With PET-OMAD-S (machine-learned potential), we obtain for sphalerite-type cadmium telluride (under biaxial strain of -1.2% in the (001) plane) an average volume per atom of 34 Å³/atom. In experiments on unstrained CdTe (F-43m), the volume is 34.01 Å³/atom (diffraction). Calculations on BiCoAsO$_6$ (No. 149) (double counting: following, kelvin: 600) with PBEsol+DMFT at 600 K, paramagnetic yield a theoretical energy gap of the paramagnetic state from dynamical mean-field theory of 0.0 eV, a largest persistent on-site moment along one axis in the paramagnetic DMFT solution of 1.0 μ_B and a highest DMFT-calculated instantaneous local moment along the quantization axis of 1.52 μ_B. Calculations on C15 ZrCo$_2$ (No. 227) with r2SCAN yield a crystal density of 8.29 g/cm3, an energy relative to competing phases of 34 meV atom⁻¹, a cohesive energy of the solid of 5.26 eV/atom and a density of states at the Fermi energy of 0.63 per eV per atom. In the lab, it shows a density of 8.46 g/cm³. Calculations on CaMg$_2$Pd (No. 63) with r2SCAN yield an average C$_{abs}$/V of a small sphere in water (λ = 700–1350 nm) of 3.1 μm² per μm³ and an average C$_{abs}$/V of a small sphere in water (λ = 400–700 nm) of 34.1 μm² per μm³. Calculations on TiWMoAl$_5$ (No. 123) with LDA yield a D(E) averaged from about 0.2 eV below to about 0.2 eV above E$_F$ of 0.725 states/eV per atom. With r²SCAN+rVV10, we obtain for K3Au2C6 (P-3m1) a crystal density of 4.42 g/cm3, a cohesive energy of the solid of 5.24 eV/atom and a density of states at the Fermi energy of 0.26 per eV per atom. With r²SCAN+rVV10, we obtain for GeTeS (No. 24) (remark: without LO-TO splitting) a highest-frequency Γ mode without LO–TO splitting of 363 1/cm. Calculations on BaAgSn$_3$ (No. 107) with anisotropic Eliashberg theory in PBEsol yield an anisotropic Eliashberg T$_c$ of 0.0 K.